| Compound | Space group | System | Theory | Remark | Result | observed |
|---|---|---|---|---|---|---|
| C₉H₉CuNO₂S | P1̄, No. 2 | - | r2SCAN+rVV10 | - | distance to the next valence band of its spin 0.00 eV | - |
| C₁₂H₁₂Cl₂CoN₂ | P1̄, No. 2 | - | r2SCAN+rVV10 | - | electron density of states mass 11 m_e; effective density of conduction states at 300 K 9.5e+20 per cm³; distance to the next conduction band of its spin 0.27 eV; hole density of states mass 19 m_e; effective density of valence states at 300 K 2.1e+21 per cm³; distance to the next valence band of its spin 0.15 eV | - |
| ScHfRuZn | P4mm, No. 99 | - | r2SCAN | - | states at the Fermi level per eV per atom of its element (Sc 3d) 0.48; states at the Fermi level per eV per atom of its element (Hf 5d) 0.66; states at the Fermi level per eV per atom of its element (Ru 4d) 0.17; states at the Fermi level per eV per atom of its element (Zn 3d) 0.018 | - |
| Pd₄GaSi | Pnma, No. 62 | - | r2SCAN | - | field gradient Vzz (Ga) 5.92 ×10²¹ V/m²; field gradient's asymmetry (Ga) 0.66; quadrupole coupling size (Ga) 24.5 MHz; highest NQR line (Ga) 13.1 MHz; field gradient Vzz (Si) 1.02 ×10²¹ V/m²; field gradient's asymmetry (Si) 0.45 | - |
| Sc₂CS | P6₃/mmc, No. 194 | S-site Sb (Sb_{S}), 1 in 8 | r2SCAN+SOC | - | substitution energy 4.5 eV | - |
| CsAuF4 | Immm | - | PBEsol | - | formation energy -1.8 eV/atom | - |
| La2Pd2Pt5Sb | P4/mbm | - | r2SCAN | - | field gradient Vzz (Pd) -14.1 ×10²¹ V/m²; field gradient's asymmetry (Pd) 0.47 | - |
| C₁₆H₈S₃ | Pmn2₁, No. 31 | - | r2SCAN+rVV10 | - | electron effective mass 7.20 m_e | - |
| perovskite potassium magnesium fluoride | Pm3̄m, No. 221 | - | r2SCAN | - | bulk over shear modulus 1.52; longitudinal sound speed 6.80 km/s; transverse sound speed 4.03 km/s; mean sound speed 4.46 km/s; Debye temperature 571 K; minimum lattice thermal conductivity 1.5 W/(m K) | longitudinal speed of sound = 6.669 km/s (perovskite, single crystal, 293 K, Hill average of single-crystal constants, ultrasonic pulse), transverse speed of sound = 3.938 km/s (cubic perovskite, 298 K, Hill average of single-crystal elastic constants, ultrasonic pulse), mean speed of sound = 4.29 km/s (295 K, average sound velocity), Debye temperature = 557 K (perovskite, single crystal, 298 K, from elastic constants, from Hill average velocities, ultrasonic pulse) |
| SiBPN₄ | R3, No. 146 | - | HSE06 | - | electronic permittivity 3.46; refractive index 1.86; birefringence 0.021; reflectance below the gap 0.091; electronic polarisability 8.83 Å³ per formula unit | - |
| CuInSnSe₄ | I4̄, No. 82 | (001) surface plane, terminated by a half-occupied layer of Sn over 2 Se, from the bulk band edges | r2SCAN+rVV10 | - | surface electron affinity 4.5 eV | - |
| 2H-ScCuO₂ | - | +1.5% uniaxial strain along [0001] | rigid-ion Morse (force field) | - | energy relative to the unstrained cell 4.094 meV/atom; uniaxial stress, positive in tension 6.786 GPa | - |
| Ti2Cr | Cmcm | -1.2% uniaxial strain along [010] | r2SCAN | - | lowest optical phonon at the zone centre (negative if imaginary) 113.0 cm⁻¹ | - |
| MgNi₆In₈ | R3̄, No. 148 | - | r2SCAN | - | interband ε2 (3 eV) 13; interband ε2 (5 eV) 8.3 | - |
| RbNaMg₂Br₆ | C2/c, No. 15 | - | r2SCAN+rVV10 | - | volume 34 Å³/atom | - |
| RhPdSn | P63/mmc | - | r2SCAN | - | field gradient Vzz (Sn) 13.3 ×10²¹ V/m²; field gradient's asymmetry (Sn) 0.00 | - |
| Sr₅As₂OS | P4/mmm, No. 123 | - | r2SCAN+rVV10 shifted to the HSE06 gap | - | refractive index at long wavelengths 2.46; electronic permittivity 6.06; refractive index at 589 nm 2.78; birefringence at long wavelengths 0.028; birefringence at 589 nm 0.064; onset of direct absorption at 1 per μm 1.84 eV | - |
| BaBi₂O₅ | Cmcm, No. 63 | electron carriers | r2SCAN + spin-orbit coupling | The undoped crystal's own electrons and holes change the coefficient by 10 μV/K or more up to 10²⁰ per cm³ at 300 K, up to 10²⁰ at 600 K and up to 10²¹ at 900 K, and the second set's often at heavier doping and lower temperature too. Those values hang on the overlap, and on giving electrons and holes the same relaxation time. r2SCAN can close a real gap. HSE06 gives these bands no gap | Seebeck coefficient at 900 K (doping 1e+18 per cm³) -7 μV/K; Seebeck coefficient at 900 K (doping 1e+19 per cm³) -9 μV/K; Seebeck coefficient at 900 K (doping 1e+20 per cm³) -26 μV/K; Seebeck coefficient at 900 K (doping 1e+21 per cm³) -62 μV/K | - |
| Ca₆InO₈ | Fm3̄m, No. 225 | (100) surface plane, terminated by O over Ca₄O₂ and, on the other side, terminated by Ca₂InO₄ over O | r2SCAN | - | mean surface energy 0.74 J/m²; mean tensile surface stress averaged over directions 1.7 N/m | - |
| Ba₂ZnN₂ | I4/mmm, No. 139 | - | r2SCAN shifted to the HSE06 gap | - | refractive index at 589 nm (across c) 2.57; refractive index at 589 nm (along c) 3.08 | - |
| cubic Laves phase CaPd₂ | - | (111) surface plane, terminated by Pd over Ca | r2SCAN | - | work function 3.2 eV | - |
| MgPt₃(SO₄)₆ | R3, No. 146 | - | r2SCAN | - | effective density of valence states at 300 K 1.4e+21 per cm³; distance to the next valence band of its spin 0.00 eV; distance to the valence top of the other spin 0.69 eV | - |
| Ag₃PuCl₆ | R3̄, No. 148 | - | r2SCAN+rVV10 | - | nearest neighbours (Ag–Cl) 2.65 Å; nearest neighbours (Pu–Cl) 2.72 Å | - |
| Sr₂Zr₃O₈ | C2/m, No. 12 | - | r2SCAN | - | distance to the next valence band 0.07 eV | - |
| K₂SrTc₂O₅F₂ | I4/mmm, No. 139 | - | r2SCAN | - | density 4.81 g/cm³; energy above competing phases 22 meV/atom; cohesive energy 5.05 eV/atom | - |
| Rb₂MnSeS₂ | C2/m, No. 12 | - | r2SCAN+rVV10 | - | nearest neighbours (Mn–S) 2.13 Å; nearest neighbours (Mn–Se) 2.27 Å; nearest neighbours (Rb–S) 3.27 Å | - |
| OsBrCl4 | P-1 | - | r2SCAN+rVV10 | - | hole mass (at 11° from [1−10]) 3.0 m_e; hole mass (at 14° from [10−1]) 6.9 m_e; hole mass (at 17° from [111]) 8.6 m_e | - |
| Ti2TaRh3 | P2/m | - | r2SCAN | - | mean Bader basin volume (Ti) 9.5 Å³; mean Bader basin volume (Ta) 14.3 Å³; mean Bader basin volume (Rh) 19.0 Å³ | - |
| Ba2CoF6 | Cmce | - | r2SCAN+U | - | bulk modulus 67 GPa | - |
| InGa₃P₃Sb | P3m1, No. 156 | - | HSE06 | - | electron effective mass 0.17 m_e | - |
| C16H4Cl4N4 | P-1 | at 2 GPa | rVV10 | - | electron effective mass 1.64 m_e | - |
| CsRaNbS4 | P21/m | - | r2SCAN+rVV10 | - | formation energy -1.7 eV/atom | - |